Crystal, Space group, Case, Method, Theoretical band gap [eV], lab value
Ba2Cu2ThS5, No. 12, -, r2SCAN meta-GGA, 1.10, "band gap = 1.86 eV (single crystal, single-crystal optical measurement)"
Nb2Re2S5Te3, P3m1, +2% biaxial strain in the (0001) plane, N12-SX, 0.00, -